formula & space group & case & functional & result & experiment \\
\hline
Y$_3$Se$_2$ & R$\bar{3}$m & - & r2SCAN+rVV10 & E$_{form}$ -1.64 eV per atom & - \\
ordered AgAlTe$_{1.5}$Se$_{0.5}$ & C2 & T/K = 300 & r2SCAN+rVV10 & third-order force as a percentage of the second-order force for classical thermal displacements 22; percent 4-phonon contribution to τ⁻¹ of heat-carrying phonons 25; percentage of lattice thermal conductivity from wave-like tunnelling 8 & - \\
Pd(SeO$_3$)$_2$ & P2$_1$/c & (011) face, O termination above Se and O, from the bulk band edges & DFT-HSE06 & surface electron affinity χ 7.02 eV & - \\
Cu2MnSiS4 & Pmn21 & - & r2SCAN50 & computed maximum gap around the Fermi energy 5.442 eV; computed occupied-unoccupied gap 5.442 eV; maximum spin magnetic moment on a single atom 4.590 μ_B & ordered moment = 4.1 μB (for Mn, 2 K, neutron powder diffraction) \\